- Ir₃Sr₂Ge₅ (Ibam): r²SCAN field gradient Vzz (Sr) 1.28 ×10²¹ V/m², field gradient's asymmetry (Sr) 0.40, quadrupole coupling size (Sr) 9.44 MHz, highest NQR line (Sr) 1.55 MHz
- CuBSSe (Cc), +0.8% biaxial strain in the (100) plane: PET-OMAD-S (machine-learned potential) volume 15.2 Å³ per atom
- In₃Rh₂NiY₃ (P6̄2m): r²SCAN field gradient Vzz (Rh) 11.7 ×10²¹ V/m², field gradient's asymmetry (Rh) 0.00, field gradient Vzz (In) 1.59 ×10²¹ V/m², field gradient's asymmetry (In) 0.67, quadrupole coupling size (In) 29.7 MHz, highest NQR line (In) 4.77 MHz
- KCsAs (P6₃/mmc): Boltzmann equation in r2SCAN+rVV10 mean width of the phonons, as a share of their frequency, at 300 K by the Boltzmann equation in r2SCAN 12.84 %
- Al₂GaLa (Ama2): r²SCAN permittivity at 633 nm (ε1) -8.5, permittivity at 633 nm (ε2) 28
- AuMgBa₂ (Amm2): r²SCAN unscreened plasma energy of free electrons 2.83 eV, least unscreened plasma energy over polarisations 2.26 eV, lowest plasmon 7.52 eV, plasmonic quality −ε1/ε2 at 633 nm 1.3, sunlight absorbed by an opaque piece 35 %, daylight through a 10 nm film 55 %
- Ba₃Sb₄(130) (Fdd2), outermost layer Sb, subsurface Sb and 3 Ba, from the bulk band edges: HSE surface ionization energy 3.99 eV
- Cmcm CaAg(001) on C2/m TaAs₂(201̄): r2SCAN+rVV10 work of separation 2.04 J/m², shortest distance across 2.57 Å, contact potential -2.03 eV
- ZrMoP (P-62m): r²SCAN plasma energy (a) 2.0 eV, plasma energy (c) 3.0 eV
- MgCa₅Te₆ (C2/m), at 300 K: r2SCAN+rVV10 median free path (heat carriers) 58 nm, median speed (heat carriers) 2.1 km/s, median lifetime (heat carriers) 27 ps
- lithium cyanamide (I4/mmm): r²SCAN (remark: without LO-TO splitting) top optical phonon 2058 cm⁻¹ [experiment: highest zone-centre phonon = 2035 cm⁻¹ (powder, diffuse-reflectance FTIR)]
- UPb₂S₄I (C2/m): r2SCAN+rVV10 shifted to the HSE06 gap calculated onset above band gap 0.38 eV, onset of direct absorption at 10 per μm 2.70 eV, direct absorption at 589 nm 1.9 per μm, efficiency of an ideal solar cell 0.5 μm thick by direct absorption 20.3 %
- PbPtWO6 (P312): LDA lowest optical phonon at the zone centre (negative if imaginary) 61.88 cm⁻¹, mean electronic relative permittivity 7.061, long-wavelength refractive index (mean over directions) 2.657
- CuLuSrS₃ (Cmcm), antisite Lu on the Cu sublattice, in the growth that favours it most: r2SCAN with HSE06 band edges (remark: further charges may be stable) formation energy with Fermi level at valence band top (charge +2) 0.91 eV, formation energy with Fermi level at valence band top (charge +1) 3.02 eV, formation energy with Fermi level at valence band top (charge 0) 5.25 eV
- Li4SrYb2P4 (Immm): r²SCAN magnetisation 0.018 T, spin polarisation at Fermi level -86 %
- Bi₂AgSe₃Cl(010) (P2₁/m), 4.1 Å film: GGA-PBEsol surface energy 0.28 J/m²